First-principles data

compound & space group & case & expt. & functional & result \\
\hline
ordered Ba₀.₅Sr₀.₂₅Ca₀.₂₅S & P2/m & - & - & r²SCAN+rVV10 & vibrational entropy S_vib at T = 50 K 7.4 J/(mol K); vibrational entropy S_vib at T = 100 K 24.2 J/(mol K); vibrational entropy S_vib at T = 200 K 51.8 J/(mol K); vibrational entropy S_vib at T = 298 K 70.2 J/(mol K); vibrational entropy S_vib at T = 600 K 104.0 J/(mol K); vibrational entropy S_vib at T = 1000 K 129.4 J/(mol K) \\
HfZn2Al5 & C2/m & - & - & DFT-r2SCAN & E above hull 66 meV per atom; cohesive energy (E_coh) 3.56 eV/atom; electronic DOS g(EF) 0.31 per eV per atom; unrenormalised electronic heat capacity coefficient 5.92 mJ/(mol K²); crystallographic density Dx 5.57 g cm⁻³; formation energy with SOC -0.153 eV/atom \\
Al₄Cu₉Ca & I4/mcm & - & - & DFT-r2SCAN & E above hull 1 meV per atom; cohesive energy (E_coh) 3.93 eV/atom; electronic DOS g(EF) 0.41 per eV per atom; unrenormalised electronic heat capacity coefficient 13.6 mJ/(mol K²); crystallographic density Dx 6.05 g cm⁻³ \\
InRhCa₂Ba & P4/mmm & - & - & DFT-r2SCAN & E above hull 53 meV per atom; cohesive energy (E_coh) 3.21 eV/atom; electronic DOS g(EF) 0.48 per eV per atom; unrenormalised electronic heat capacity coefficient 5.60 mJ/(mol K²); crystallographic density Dx 4.50 g cm⁻³ \\
GaLa₃O₆ & Cmc2₁ & - & - & r²SCAN, quasi-harmonic to first order, at constant pressure, with the electrons' part, if any & Cp(300 K) from r2SCAN 210 J/(mol K) \\
Pd₉Mg₂As & P4/mmm & - & - & DFT-r2SCAN & E above hull 86 meV per atom; cohesive energy (E_coh) 3.98 eV/atom; electronic DOS g(EF) 0.78 per eV per atom; unrenormalised electronic heat capacity coefficient 22.2 mJ/(mol K²); crystallographic density Dx 9.89 g cm⁻³ \\
Sn₄Co₃(0001) surface & R3̄m & thickness t = 8.8 Å & - & PBEsol+DMFT & linear specific heat coefficient γ 19.397 mJ/(mol K²) \\
FeMnY₂ & R3m & - & - & r²SCAN+rVV10 & E above hull 219 meV per atom; cohesive energy (E_coh) 4.09 eV/atom; electronic DOS g(EF) 0.76 per eV per atom; unrenormalised electronic heat capacity coefficient 7.20 mJ/(mol K²); crystallographic density Dx 5.05 g cm⁻³ \\
AlAgY₂ & P4/mmm & - & - & DFT-r2SCAN & E above hull 25 meV per atom; cohesive energy (E_coh) 4.05 eV/atom; electronic DOS g(EF) 0.77 per eV per atom; unrenormalised electronic heat capacity coefficient 7.24 mJ/(mol K²); crystallographic density Dx 5.41 g cm⁻³ \\
YCa₃As₃ & P2₁3 & - & - & DFT-r2SCAN & CV at 50 K 52.5 J/(mol K); CV at 100 K 117.6 J/(mol K); CV at 200 K 156.8 J/(mol K); CV at 298 K 165.9 J/(mol K); CV at 600 K 172.2 J/(mol K); CV at 1000 K 173.6 J/(mol K) \\
Fe₇P₄ & P6̄m2 & - & - & DFT-r2SCAN & E above hull 98 meV per atom; cohesive energy (E_coh) 4.45 eV/atom; electronic DOS g(EF) 0.38 per eV per atom; unrenormalised electronic heat capacity coefficient 10.0 mJ/(mol K²); crystallographic density Dx 6.72 g cm⁻³ \\
Yb₃PrS₆ & P2₁/m & - & - & r²SCAN+rVV10 & electronic DOS g(EF) 0.51 per eV per atom; unrenormalised electronic heat capacity coefficient 12.1 mJ/(mol K²); crystallographic density Dx 6.19 g cm⁻³; net moment μ_net not counting the praseodymium 4f electrons 0.00 μB per formula unit \\
InTiIr₂ & I4/mmm & - & - & DFT-r2SCAN & E above hull 26 meV per atom; cohesive energy (E_coh) 6.00 eV/atom; electronic DOS g(EF) 0.26 per eV per atom; unrenormalised electronic heat capacity coefficient 2.48 mJ/(mol K²); crystallographic density Dx 14.48 g cm⁻³; formation energy with SOC -0.647 eV/atom \\
SrYPd4 & F-43m & - & - & DFT-r2SCAN & E above hull 98 meV per atom; cohesive energy (E_coh) 4.41 eV/atom; electronic DOS g(EF) 0.57 per eV per atom; unrenormalised electronic heat capacity coefficient 8.10 mJ/(mol K²); crystallographic density Dx 8.59 g cm⁻³ \\
La₂SiN₃ & Cmce & - & - & DFT-r2SCAN & E above hull 35 meV per atom; cohesive energy (E_coh) 5.99 eV/atom; electronic DOS g(EF) 0.31 per eV per atom; unrenormalised electronic heat capacity coefficient 4.38 mJ/(mol K²); crystallographic density Dx 6.44 g cm⁻³ \\
Rh₂Cr & P6₃/mmc & (112̄0)-plane biaxial strain: +2%, cell clamped out of plane & - & PBEsol+DMFT & linear specific heat coefficient γ 7.803 mJ/(mol K²) \\
CuNiLa₂ & P2₁/m & - & - & DFT-r2SCAN & E above hull 11 meV per atom; cohesive energy (E_coh) 4.31 eV/atom; electronic DOS g(EF) 0.97 per eV per atom; unrenormalised electronic heat capacity coefficient 9.16 mJ/(mol K²); crystallographic density Dx 6.89 g cm⁻³ \\
TiFeCuSn & F-43m & - & - & DFT-r2SCAN & E above hull 63 meV per atom; cohesive energy (E_coh) 4.25 eV/atom; electronic DOS g(EF) 0.39 per eV per atom; unrenormalised electronic heat capacity coefficient 3.64 mJ/(mol K²); crystallographic density Dx 8.03 g cm⁻³; formation energy with SOC -0.120 eV/atom \\
InPt₂RhBa₈ & P2/m & - & - & DFT-r2SCAN & E above hull 64 meV per atom; cohesive energy (E_coh) 3.43 eV/atom; electronic DOS g(EF) 0.62 per eV per atom; unrenormalised electronic heat capacity coefficient 17.5 mJ/(mol K²); crystallographic density Dx 5.08 g cm⁻³; formation energy with SOC -0.445 eV/atom \\
TbRbS₂ & R3̄m & - & - & r²SCAN+rVV10 & vibrational entropy S_vib at T = 50 K 18.4 J/(mol K); vibrational entropy S_vib at T = 100 K 52.4 J/(mol K); vibrational entropy S_vib at T = 200 K 106.4 J/(mol K); vibrational entropy S_vib at T = 298 K 143.2 J/(mol K); vibrational entropy S_vib at T = 600 K 210.8 J/(mol K); vibrational entropy S_vib at T = 1000 K 261.2 J/(mol K) \\
MoNOF₇ & P1 & - & - & r²SCAN+rVV10, harmonic, at constant volume & r²SCAN-calculated harmonic lattice heat capacity Cv at 298 K 195 J/(mol K) \\
CuRhTi & Pnma & - & - & DFT-r2SCAN & E above hull 34 meV per atom; cohesive energy (E_coh) 5.19 eV/atom; electronic DOS g(EF) 0.59 per eV per atom; unrenormalised electronic heat capacity coefficient 4.14 mJ/(mol K²); crystallographic density Dx 8.62 g cm⁻³ \\
LuAg2 & I4/mmm & - & - & DFT-r2SCAN & E above hull 0.0 meV per atom; cohesive energy (E_coh) 3.67 eV/atom; electronic DOS g(EF) 0.32 per eV per atom; unrenormalised electronic heat capacity coefficient 2.28 mJ/(mol K²); crystallographic density Dx 10.78 g cm⁻³ \\
RuCr₂C & R3m & - & - & DFT-r2SCAN & E above hull 70 meV per atom; cohesive energy (E_coh) 5.15 eV/atom; electronic DOS g(EF) 0.73 per eV per atom; unrenormalised electronic heat capacity coefficient 6.88 mJ/(mol K²); crystallographic density Dx 8.40 g cm⁻³ \\
CoMg₁₄Ca & P6̄m2 & - & - & DFT-r2SCAN & E above hull 108 meV per atom; cohesive energy (E_coh) 1.84 eV/atom; electronic DOS g(EF) 0.42 per eV per atom; unrenormalised electronic heat capacity coefficient 15.8 mJ/(mol K²); crystallographic density Dx 2.01 g cm⁻³ \\
Al2BSb3 & I-4m2 & - & - & PET-OMAD-S (machine-learned potential) & lowest ω_opt(Γ) (< 0 if imaginary) 58.09 cm-1; isotropically averaged linear thermal expansion coefficient (TEC) at 300 K 4.832 ppm/°C; Gruneisen gamma at 300 K 0.616; constant-pressure heat capacity at 300 K 131.88 J/(mol K); absolute entropy at 298.15 K 179.16 J/(mol K) \\
Fe₄CaSb₁₂ & Im3̄ & - & Sommerfeld coefficient = 118 mJ/(mol K²) (filled skutterudite, C/T extrapolated to 0 K) & DFT-r2SCAN & E above hull 47 meV per atom; cohesive energy (E_coh) 3.10 eV/atom; electronic DOS g(EF) 0.25 per eV per atom; unrenormalised electronic heat capacity coefficient 10.2 mJ/(mol K²); crystallographic density Dx 7.36 g cm⁻³; formation energy with SOC -0.079 eV/atom \\
Bi₂PtLi & P3̄m1 & - & - & DFT-r2SCAN & E above hull 0.0 meV per atom; cohesive energy (E_coh) 3.38 eV/atom; electronic DOS g(EF) 0.29 per eV per atom; unrenormalised electronic heat capacity coefficient 2.72 mJ/(mol K²); crystallographic density Dx 11.05 g cm⁻³; formation energy with SOC -0.377 eV/atom \\
Ga₅V₆ & P6₃/mmc & - & - & DFT-r2SCAN & E above hull 32 meV per atom; cohesive energy (E_coh) 4.10 eV/atom; electronic DOS g(EF) 0.52 per eV per atom; unrenormalised electronic heat capacity coefficient 13.6 mJ/(mol K²); crystallographic density Dx 6.89 g cm⁻³ \\
Yb₄As₃ & I4̄3d & - & density = 8.977 g/cm³ (anti-Th3P4 type, powder, X-ray density, Guinier X-ray diffraction); Yb4As3 (trigonal charge-ordered, R3c): Sommerfeld coefficient = 200.2 mJ/(mol K²) (low temperature, approximate value) & r²SCAN+rVV10 & E above hull 0.0 meV per atom; cohesive energy (E_coh) 4.13 eV/atom; electronic DOS g(EF) 2.07 per eV per atom; unrenormalised electronic heat capacity coefficient 34.23 mJ/(mol K²); crystallographic density Dx 9.26 g cm⁻³; formation energy with SOC -1.549 eV/atom \\
Ta₂Se & P4/nmm & - & Sommerfeld coefficient = 12.39 mJ/(mol K²) (from the low-temperature heat capacity, on a polycrystal) & PBEsol with spin–orbit coupling & superconducting pairing gap 0.55 meV; relative variation of the superconducting energy gap Δ 43 %; λL 110 nm; coherence length 49 nm; phonon-enhanced Sommerfeld coefficient 9.1 mJ/(K² mol of formula units); total density of states at EF (spin up + spin down) 0.76 per eV per atom \\
413 MAX phase AlTi₄N₃ & - & - & Sommerfeld coefficient = 8.16 mJ/(mol K²) (adiabatic calorimetry) & PBEsol+DMFT & linear specific heat coefficient γ 3.216 mJ/(mol K²) \\